FeTi₂O₅ (iron dititanate) (space group No. 63), transition: Néel / r2SCAN fit to orders, Monte Carlo / Néel temperature from energy mapping: 40 K [measured: Néel temperature = 41.8 K (with Fe and Ti partly mixed on their sites, by muon-spin rotation, on single crystals)]